Calculated properties

formula; space group; system; method; remark; result; lab value
Suzuki-type Li6MgBr8; Fm-3m; -; r2SCAN meta-GGA; -; "conduction-band density-of-states effective mass 0.35 m_0; effective conduction band density of states (300 K) 5.2e+18 cm⁻³; energy offset of the second conduction band from the first 0.75 eV; effective mass (holes) 1.7 m_0; density-of-states mass md* for holes 9.1 m_0; NV (300 K) 6.8e+20 cm⁻³"; -
anorthite (CAS2); P-1; mobile holes (h⁺); HSE06 with spin–orbit coupling; The holes are so heavy that they may hop rather than move in bands, which the calculation assumes; "Seebeck coefficient S at T = 300 K and doping concentration 1e+18 cm⁻³ 733 uV/K; Seebeck coefficient S at T = 300 K and doping concentration 1e+19 cm⁻³ 534 uV/K; Seebeck coefficient S at T = 300 K and doping concentration 1e+20 cm⁻³ 336 uV/K; Seebeck coefficient S at T = 300 K and doping concentration 1e+21 cm⁻³ 146 uV/K"; -
hexagonal Zr5Pb3; P63/mcm; -; r2SCAN meta-GGA; -; "principal EFG component Vzz at the Pb site 22.8 ×10²¹ V/m²; EFG asymmetry parameter η at the Pb site 0.85"; -
orthorhombic Au6ZnIn; Fmmm; -; r2SCAN meta-GGA; -; worst-axis resistivity scaling figure of merit ρ0 × λ 10.2 ×10⁻¹⁶ Ω m²; -
C15H6F4INO; P21; -; r²SCAN+rVV10; -; formation energy from the elements -0.27 eV per atom; -
Zn0.53Si0.2Sn0.15In0.12Ox glass; -; -; r²SCAN with HSE06's shift; a learned potential made the glass; refractive index at 633 nm 1.911; -
Sr2GaTaO6; I4/m; Ti on Ta's site; HSE06 hybrid DFT; -; "(2−/−) level relative to the valence band maximum 4.66 eV; (2−/−) level's depth below the conduction band minimum 1.00 eV"; -
tetragonal La2GeMoO8; I-4; electrons in the conduction band; HSE06 with spin–orbit coupling; -; "Seebeck coefficient S at T = 300 K and doping concentration 1e+18 cm⁻³ -679 uV/K; Seebeck coefficient S at T = 300 K and doping concentration 1e+19 cm⁻³ -480 uV/K; Seebeck coefficient S at T = 300 K and doping concentration 1e+20 cm⁻³ -283 uV/K; Seebeck coefficient S at T = 300 K and doping concentration 1e+21 cm⁻³ -104 uV/K"; -
Ta4AuAlC2; P-6m2; -; r2SCAN meta-GGA; -; "width of the energy range where the principal components of Re ε differ in sign 0.00 eV; average imaginary part of the interband relative permittivity (800–2500 nm) 37"; -
tetragonal ordered AlP0.4As0.6; I-4m2; -; r2SCAN meta-GGA; doubtful; average electron effective mass 0.33 m_0; -
trigonal RbFeMo2O8 (rubidium iron molybdate); P-3m1; -; HSE06 hybrid DFT; -; max. abs. magnetic moment per Fe atom (within atomic spheres) 4.09 μ_B; RbFeMo2O8 (P-3): ordered moment = 3.9 μB (for Fe)
rhombohedral Ge4S2SeTe; R3m; -; MACE-MPA-0 (machine-learned potential); doubtful: the cell's symmetry or starting geometry may have kept it from a lower structure; cell volume per atom 22.4 Å^3/atom; -
tetragonal MgZr4Au5; P4/mmm; -; r2SCAN meta-GGA; -; formation energy from the elements -0.55 eV per atom; -
hexagonal Ac3AlVS7; P63; -; r2SCAN meta-GGA; -; "energy above the hull (EAH) 0.0 meV atom⁻¹; E_coh 5.43 eV per atom; D_calc 5.53 g/cm³; SOC-corrected formation energy -2.136 eV per atom"; -
tetragonal Co3Pd5; P4/mmm; -; MACE-MPA-0 (machine-learned potential); -; formation energy from the elements 0.02 eV per atom; -
monoclinic Cu2CdGeSe3Te; Cm; -; GGA-PBEsol; -; cell volume per atom 23.9 Å^3/atom; -
Y3AlSi2; Pnma; -; r2SCAN meta-GGA; -; "saturation magnetic polarisation Js 0.040 T; spin polarization at the Fermi level 16 %"; -
orthorhombic Cs6SF4; Cmcm; -; r²SCAN+rVV10; -; formation energy from the elements -2.45 eV per atom; -
ε-tantalum(III) nitride; P-62m; -; r2SCAN meta-GGA; -; "imaginary dielectric function ε2 (interband only) at 0.5 eV 0.00; imaginary dielectric function ε2 (interband only) at 0.75 eV 0.02; imaginary dielectric function ε2 (interband only) at 1 eV 0.82; imaginary dielectric function ε2 (interband only) at 1.25 eV 15; imaginary dielectric function ε2 (interband only) at 1.5 eV 27; imaginary dielectric function ε2 (interband only) at 2 eV 12"; -
tetragonal Ba2Au4Zn3Ga; P-4m2; neutral vacancy on the zinc sublattice (5-fold site), cell size N_atoms = 30; r2SCAN meta-GGA; -; electronic density of states near the Fermi level (within about 0.4 eV) 0.420 states/eV per atom; -
rhombohedral CdGa4As4S; R3m; -; r2SCAN meta-GGA; -; averaged LO-phonon energy ELO 34 meV; -
monoclinic BaIn2(P2O7)2; C2/c; neutral vacancy on the barium sublattice, Ba-rich; r2SCAN meta-GGA; -; energy of formation 11.72 eV; -
hexagonal CeNiGe; P63/mmc; -; GGA-PBEsol; -; formation energy from the elements -0.72 eV per atom; -
LaIrAu; P-6m2; -; PET-OMat-S (machine-learned potential); doubtful: the cell is unstable against strain in DFT; "elastic modulus C11 131.7 GPa; elastic modulus C12 162.1 GPa; elastic modulus C13 68.35 GPa; elastic modulus C33 107.7 GPa; elastic modulus C44 20.38 GPa"; -
β-mercury(II) chromate; -; -; r2SCAN meta-GGA; without LO-TO splitting; ω_max(Γ) 941 cm^-1; -
La5Sc4; I4/mmm; -; r2SCAN meta-GGA; -; magnetic moment 0.34 μB/atom; -
La2Pt3Si; Pmm2; -; r2SCAN meta-GGA; -; "ratio of absorption cross-section to particle volume for a small sphere suspended in water at wavelengths of 400 to 700 nm 17 μm²/μm³; ratio of absorption cross-section to particle volume for a small sphere suspended in water at wavelengths of 700 to 1350 nm 6.4 μm²/μm³"; -
tetragonal TaNiPd6; I4/mmm; -; r2SCAN meta-GGA; -; "elastic modulus c11 271 GPa; elastic modulus c12 166 GPa; elastic modulus c13 162 GPa; elastic modulus c33 272 GPa; elastic modulus c44 95.9 GPa; elastic modulus c66 111 GPa"; -
Sr2FeRhO6; Fm-3m; -; r²SCAN+U; -; "d ln M/d ln V 0.02; incompressibility K 171 GPa"; -
tetragonal PdAuSb4; P4/mmm; -; MS-B86bl; -; electronic density of states near the Fermi level (within about 0.2 eV) 0.342 states/eV per atom; -
rhombohedral Bi25FeO39; R3; -; HSE06 hybrid DFT; -; bandgap calculated with spin–orbit coupling (SOC) 3.07 eV; -
Au4Sb2Te3; C2/m; -; r²SCAN+rVV10; -; "principal EFG component Vzz at the Sb site -11.7 ×10²¹ V/m²; EFG asymmetry parameter η at the Sb site 0.28; absolute value of the nuclear quadrupole coupling constant of antimony 153 MHz; highest-frequency Sb NQR line 45.3 MHz"; -